DFT results

Task: estimate the DFT-HSE06 result for FeBiF6 in R-3.
Answer: optical permittivity ε_opt 2.69, index of refraction (n) 1.64, double refraction 0.038, reflectance in the transparent region below the gap 0.059 and electronic dipole polarizability 10.5 Å³ per formula unit

Task: estimate the DFT-r2SCAN result for NiSi64 in P-43m (remark: has imaginary modes).
Answer: optical permittivity ε_opt 12.5, index of refraction (n) 3.53, double refraction 0.000, reflectance in the transparent region below the gap 0.312, electronic dipole polarizability 244 Å³ per formula unit and largest ω_LO among the polar modes 515 cm^-1

Task: estimate the DFT-HSE06 result for Ga2Si2O7 in P2_1/c.
Answer: optical permittivity ε_opt 2.94, index of refraction (n) 1.72, double refraction 0.030, reflectance in the transparent region below the gap 0.069 and electronic dipole polarizability 11.3 Å³ per formula unit

Task: estimate the DFT-HSE06 result for ZnCu2SiSe2S2 in C2.
Answer: optical permittivity ε_opt 6.56, index of refraction (n) 2.56, double refraction 0.064, reflectance in the transparent region below the gap 0.192 and electronic dipole polarizability 24.1 Å³ per formula unit

Q: What does PBE+D3 give for rutile ZnF2 in P42/mnm?
A: The optical permittivity ε_opt is 2.57.

Q: What does DFT-HSE06 give for half-Heusler LiZnAs in F-43m?
A: The optical permittivity ε_opt is 9.66, the index of refraction (n) is 3.11, the double refraction is 0.000, the reflectance in the transparent region below the gap is 0.263 and the electronic dipole polarizability is 9.13 Å³ per formula unit.

Q: What does DFT-r2SCAN give for In2CuAgS4 in I-4?
A: The optical permittivity ε_opt is 8.18, the ionic permittivity is 3.02, the index of refraction (n) is 2.86, the double refraction is 0.001, the reflectance in the transparent region below the gap is 0.232 and the electronic dipole polarizability is 30.7 Å³ per formula unit.

Task: estimate the DFT-HSE06 result for α-potassium hydrogen fluoride in I4/mcm.
Answer: optical permittivity ε_opt 1.84, index of refraction (n) 1.36, double refraction 0.025, reflectance in the transparent region below the gap 0.023 and electronic dipole polarizability 2.77 Å³ per formula unit
Measurements on it find a refractive index of 1.352 (at 589 nm, middle principal value).

Task: estimate the r2SCAN and r2SCAN+rVV10 result for BaSnTe2 in P21/c.
Answer: optical permittivity ε_opt 9.29, ionic permittivity 8.38, index of refraction (n) 3.05, double refraction 0.298, reflectance in the transparent region below the gap 0.256 and electronic dipole polarizability 26.2 Å³ per formula unit

Q: What does DFT-HSE06 give for A-type dysprosium(III) oxide?
A: The optical permittivity ε_opt is 3.97, the index of refraction (n) is 1.99, the double refraction is 0.041, the reflectance in the transparent region below the gap is 0.110 and the electronic dipole polarizability is 7.98 Å³ per formula unit.
In the lab, Dy2O3 (Ia-3) shows a refractive index of 1.9757 (single crystal, at 589.3 nm, small-prism refractometry). In the lab, Dy2O3 (phase not stated) shows an electronic permittivity of 3.42 (optical-region permittivity, evaporated thin film, amorphous or polycrystalline).

Task: estimate the r2SCAN+U and HSE06 result for MoLaO4 in Cmcm.
Answer: optical permittivity ε_opt 4.19, ionic permittivity 12.9, index of refraction (n) 2.05, double refraction 0.189, reflectance in the transparent region below the gap 0.118 and electronic dipole polarizability 11.3 Å³ per formula unit

Task: estimate the DFT-HSE06 result for scheelite-type yttrium chromate(V).
Answer: optical permittivity ε_opt 4.63, index of refraction (n) 2.15, double refraction 0.068, reflectance in the transparent region below the gap 0.133 and electronic dipole polarizability 9.20 Å³ per formula unit

Q: What does DFT-HSE06 give for TiCaGe2O7 in C2?
A: The optical permittivity ε_opt is 3.64, the index of refraction (n) is 1.91, the double refraction is 0.041, the reflectance in the transparent region below the gap is 0.097 and the electronic dipole polarizability is 15.2 Å³ per formula unit.

Task: estimate the DFT-HSE06 result for PrSF in P4/nmm.
Answer: optical permittivity ε_opt 5.08, index of refraction (n) 2.25, double refraction 0.254, reflectance in the transparent region below the gap 0.148 and electronic dipole polarizability 7.62 Å³ per formula unit
When it is measured, the refractive index is 2.1 (at 589 nm, middle principal value).

Task: estimate the DFT-r2SCAN result for IrAsTe in P2_13.
Answer: optical permittivity ε_opt 17.1, ionic permittivity 4.58, index of refraction (n) 4.13, double refraction 0.000, reflectance in the transparent region below the gap 0.372 and electronic dipole polarizability 12.0 Å³ per formula unit

Q: What does DFT-HSE06 give for Ca3As2P in P-62m?
A: The optical permittivity ε_opt is 8.03, the index of refraction (n) is 2.83, the double refraction is 0.972, the reflectance in the transparent region below the gap is 0.229 and the electronic dipole polarizability is 25.4 Å³ per formula unit.

Task: estimate the r2SCAN and HSE06 result for CuSr2Si2O7 in P-42_1m.
Answer: optical permittivity ε_opt 2.85, ionic permittivity 5.89, index of refraction (n) 1.69, double refraction 0.049, reflectance in the transparent region below the gap 0.065 and electronic dipole polarizability 15.2 Å³ per formula unit

Task: estimate the DFT-r2SCAN result for Sr5Cr2N7 in P-1.
Answer: optical permittivity ε_opt 5.70, min. optical phonon freq. (Γ point) 86 cm^-1, maximum zone-center phonon frequency with LO-TO splitting 877 cm^-1, wavenumber of the lowest infrared-active vibration 89 cm^-1 and static birefringence Δn(0) 0.542

Task: estimate the r2SCAN and HSE06 result for Cu2MnSiSe4 in Pmn21.
Answer: optical permittivity ε_opt 6.73, ionic permittivity 1.87, index of refraction (n) 2.60, double refraction 0.079, reflectance in the transparent region below the gap 0.197 and electronic dipole polarizability 27.2 Å³ per formula unit

Q: What does r2SCAN and r2SCAN+rVV10 give for RbLi(NH2)2 in Pnma?
A: The optical permittivity ε_opt is 2.77, the ionic permittivity is 5.36, the index of refraction (n) is 1.66, the double refraction is 0.032, the reflectance in the transparent region below the gap is 0.062 and the electronic dipole polarizability is 7.26 Å³ per formula unit.

Q: What does r2SCAN and r2SCAN+rVV10 give for bismuth trisulfide (Bi2S3) in R-3m?
A: The optical permittivity ε_opt is 11.7, the ionic permittivity is 42.6, the index of refraction (n) is 3.43, the double refraction is 0.864, the reflectance in the transparent region below the gap is 0.300 and the electronic dipole polarizability is 24.4 Å³ per formula unit.
In experiments on Bi2S3 (orthorhombic, Pnma), the electronic permittivity is 10.9.

Task: estimate the RPBE result for triclinic disilver dimolybdate (remark: it relaxed far from the starting structure).
Answer: optical permittivity ε_opt 2.85

Q: What does DFT-r2SCAN give for GeSiO4 in I-4?
A: The optical permittivity ε_opt is 2.37, the ionic permittivity is 1.94, the index of refraction (n) is 1.54, the double refraction is 0.009, the reflectance in the transparent region below the gap is 0.045 and the electronic dipole polarizability is 6.87 Å³ per formula unit.

Q: What does DFT-r2SCAN give for TiMgLi2O4 in Pc?
A: The optical permittivity ε_opt is 3.09, the min. optical phonon freq. (Γ point) is 148 cm^-1, the maximum zone-center phonon frequency with LO-TO splitting is 864 cm^-1 and the average frequency of the IR-active modes is 448 cm^-1.

Task: estimate the DFT-r2SCAN result for Sn4OF6 in P2_12_12_1.
Answer: optical permittivity ε_opt 3.42, ionic permittivity 8.87, index of refraction (n) 1.85, double refraction 0.013, reflectance in the transparent region below the gap 0.089 and electronic dipole polarizability 22.9 Å³ per formula unit

Task: estimate the DFT-r2SCAN result for Fe3Mg4Ca4H22 in P-43m.
Answer: optical permittivity ε_opt 4.35, ionic permittivity 10.1, index of refraction (n) 2.09, double refraction 0.000, reflectance in the transparent region below the gap 0.124 and electronic dipole polarizability 36.8 Å³ per formula unit

Task: estimate the DFT-HSE06 result for Mn2Ba4O7 in Cmce.
Answer: optical permittivity ε_opt 4.37, index of refraction (n) 2.09, double refraction 0.016, reflectance in the transparent region below the gap 0.125 and electronic dipole polarizability 26.8 Å³ per formula unit

Task: estimate the DFT-r2SCAN result for DyAsO4 in I41/amd.
Answer: optical permittivity ε_opt 3.36, ionic permittivity 5.83, index of refraction (n) 1.83, double refraction 0.115, reflectance in the transparent region below the gap 0.086 and electronic dipole polarizability 8.23 Å³ per formula unit

Q: What does DFT-HSE06 give for silver(I) phosphate (Ag3PO4) in R3c?
A: The optical permittivity ε_opt is 3.73, the index of refraction (n) is 1.93, the double refraction is 0.005, the reflectance in the transparent region below the gap is 0.101 and the electronic dipole polarizability is 12.4 Å³ per formula unit.
In experiments on Ag3PO4 (cubic, H2_1 type), the refractive index is 1.975 (at 589 nm).

Task: estimate the r2SCAN and r2SCAN+rVV10 result for Ag3K3As2 in R-3m.
Answer: optical permittivity ε_opt 7.48, ionic permittivity 4.33, index of refraction (n) 2.73, double refraction 0.388, reflectance in the transparent region below the gap 0.216 and electronic dipole polarizability 35.1 Å³ per formula unit

Task: estimate the DFT-HSE06 result for Sc5AgS8 in F-43m.
Answer: optical permittivity ε_opt 5.98, index of refraction (n) 2.45, double refraction 0.000, reflectance in the transparent region below the gap 0.176 and electronic dipole polarizability 46.0 Å³ per formula unit

Task: estimate the DFT-HSE06 result for C2H9Ag2N2S3Sb in Pc.
Answer: optical permittivity ε_opt 4.55, index of refraction (n) 2.13, double refraction 0.312, reflectance in the transparent region below the gap 0.131 and electronic dipole polarizability 30.3 Å³ per formula unit